C17H18O4S (P21) | r²SCAN+rVV10 | splitting of the top two valence bands 0.00 eV
rhombohedral TaS₂H (#160), 2D sheet, number of layers: 1 | r²SCAN+D3(BJ) | energy of cleavage 0.41 J/m2
cubic Laves phase GdAl₂ | vdW-DF2 | single-crystal elastic constant C33 143 GPa | single-crystal elastic constant C44 47.8 GPa | single-crystal elastic constant C66 47.8 GPa [expt.: C44 = 64.61 GPa (4 K, measured elastic constants)]
MnIn2SnO6 (R3), at 600 K | r²SCAN+U | lattice thermal conductivity (kL) 4.6 W/(m·K) | lattice thermal conductivity without isotope scattering 4.6 W/(m·K) | lattice thermal conductivity at a crystallite size of 100 nm 3.2 W/(m·K) | thermal diffusivity due to phonons 1.5 mm²/s | isochoric volumetric heat capacity 3.13 MJ/(m³ K) | heat-capacity-weighted anharmonic linewidth (% of frequency) 4.0
monoclinic Sr₂ScTaO₆ (#14) | DFT (r2SCAN) | bulk modulus B 165 GPa
C20H24Br2N8O6S2 (P-1) | r²SCAN+rVV10 | shortest C–Br bond length 1.90 Å
monoclinic RbTl₃U₂Se₆ (#12) | r²SCAN+rVV10 | shortest U–Se bond length 2.65 Å | shortest Tl–Se bond length 3.08 Å | shortest Rb–Se bond length 3.28 Å
TlAuHfTe3 (P21/m) | r²SCAN+rVV10 | distance to the convex hull 0.0 meV per atom | atomisation energy per atom 3.99 eV atom⁻¹ | ρ 9.15 g/cm3 | heat of formation with spin-orbit effects included -0.571 eV atom⁻¹
monoclinic Ba₆Pt₂In (#12) | DFT (r2SCAN) | magnetic polarization J 0.021 T | DOS spin polarization at EF -9 %
SrBi₂O₄(100) (C2/m) on top of CrN(100) (Fm3̄m) | r²SCAN+rVV10 | W_sep 0.59 J/m2 | shortest film–substrate distance 2.81 Å | interface dipole potential step ΔV -0.91 eV
trigonal scandium(III) sulfide (Sc₂S₃) (#164), 300 K | r²SCAN+rVV10 | median vg (heat carriers, lowest-κ direction) 2.7 km s⁻¹ | median τph (heat carriers, lowest-κ direction) 70 ps
rhombohedral V₂CS (#166) | DFT (r2SCAN) | resistivity–mean free path product along the worst axis 61.8 ×10⁻¹⁶ Ω m²
rhombohedral CaCdAsH (#166) | DFT (r2SCAN) | Vzz(Cd) -0.35 ×10²¹ V/m² | Cd quadrupolar asymmetry parameter ηQ 0.00 | Vzz(As) -8.28 ×10²¹ V/m² | As quadrupolar asymmetry parameter ηQ 0.00 | abs(CQ) for As 62.3 MHz | As NQR frequency ν_NQR (highest line) 31.1 MHz
orthorhombic BaIn₂Ga (#38) | DFT (r2SCAN) | mean atoms-in-molecules (AIM) basin volume for Ba 28.1 Å^3 | mean atoms-in-molecules (AIM) basin volume for In 30.0 Å^3 | mean atoms-in-molecules (AIM) basin volume for Ga 26.6 Å^3
C10Br8N2 (P21/c), at 2 GPa | DD-RSH-CAM | calculated direct gap Eg,dir 4.418 eV
Sr3Ga2O6 (R3) | DFT (r2SCAN) | ρ 4.62 g/cm3 | ΔE vs. competing phases 33 meV per atom | atomisation energy per atom 5.19 eV atom⁻¹